Compound, Space group, Functional, Result, experiment
defect chalcopyrite HgIn2Te4, "I-4, no. 82", r2SCAN+rVV10, V/N 35.1 Å3/atom, volume 33.81 Å³/atom (diffraction)
NiPt5Rh2, I4/mmm, GGA-PBEsol, heat of formation -0.02 eV per atom, -
rhombohedral Y2Fe17, -, r²SCAN, electron occupation of the 4d subshell per yttrium atom 2.3; occupied Y 4d band center relative to the Fermi level -2.18 eV; electron occupation of the 3d subshell per iron atom 6.8; occupied Fe 3d band center relative to the Fermi level -2.44 eV, -
Al3 B4 La1 O12, "R32, no. 155", r²SCAN, magnitude of e²qQ/h at the Al site 1.56 MHz; highest NQR transition frequency for Al 0.463 MHz, -